Formula	Space group	Case	Theory	Remark	Result	observed
rhombohedral Be3SeTe3Zn	#160	-	DFT (r2SCAN)	-	lowest optical phonon at the zone centre (negative if imaginary) 45.05 cm⁻¹; mean electronic relative permittivity 6.824; long-wavelength refractive index (mean over directions) 2.612; birefringence (extraordinary less ordinary index) 0.005	-
trigonal C5NbVW3	#156	-	PET-OMat-S (machine-learned potential)	-	lowest optical phonon at the zone centre (negative if imaginary) 82.15 cm⁻¹	-
rhombohedral CdS3Si	#148	in the ZnSiS3 lattice	HSE06+D3	-	lowest optical phonon at the zone centre (negative if imaginary) 62.52 cm⁻¹	-
GeO3Zn ilmenite	-	under biaxial strain of +3% in the (11-20) plane	DFT (PBEsol)	doubtful: a label or description may not fit the structure that was computed	lowest optical phonon at the zone centre (negative if imaginary) 109.5 cm⁻¹; mean electronic relative permittivity 4.435	-
tetragonal Au3PdSc2	#99	-	hybrid DFT (HSE06)	-	lowest optical phonon at the zone centre (negative if imaginary) 68.61 cm⁻¹	-
half-Heusler TaFeSb	F-43m	+2.4% biaxial strain in the (111) plane	DFT (PBEsol)	-	lowest optical phonon at the zone centre (negative if imaginary) 171.9 cm⁻¹; mean lattice thermal conductivity at 300 K 23.41 W/(m K); lattice thermal conductivity across the c axis at 300 K 23.25 W/(m K); lattice thermal conductivity along the c axis at 300 K 23.73 W/(m K); mean lattice thermal conductivity at 300 K with a single isotope of each element 23.59 W/(m K)	unstrained TaFeSb (F-43m): thermal conductivity 8.8 W/(m K) (polycrystal, 295 K, laser flash)
tetragonal GaInLi2Se4	#82	-	MACE-MPA-0 (machine-learned potential)	-	lowest optical phonon at the zone centre (negative if imaginary) 65.85 cm⁻¹	-
berndtite (S2Sn)	#164	under biaxial strain of +1.6% in the (10-10) plane	BEEF-vdW	-	lowest optical phonon at the zone centre (negative if imaginary) 179.6 cm⁻¹	-
tetragonal LiO	#136	pressurized to 3 GPa	DFT-LDA	-	lowest optical phonon at the zone centre (negative if imaginary) 49.50 cm⁻¹; mean electronic relative permittivity 2.668; long-wavelength refractive index (mean over directions) 1.633; birefringence (extraordinary less ordinary index) -0.159	-
orthorhombic Fe4MnNi4Pt3	#47	-	MACE-MPA-0 (machine-learned potential)	-	lowest optical phonon at the zone centre (negative if imaginary) 76.82 cm⁻¹	-
trigonal C3MoSiTi	#156	-	MACE-MPA-0 (machine-learned potential)	-	lowest optical phonon at the zone centre (negative if imaginary) 72.21 cm⁻¹	-
tetragonal CuMg2Zr	#123	-	SevenNet-0 (machine-learned potential)	doubtful: it relaxed to a cell whose proportions differ from the given one's by over 8%	lowest optical phonon at the zone centre (negative if imaginary) 69.79 cm⁻¹	-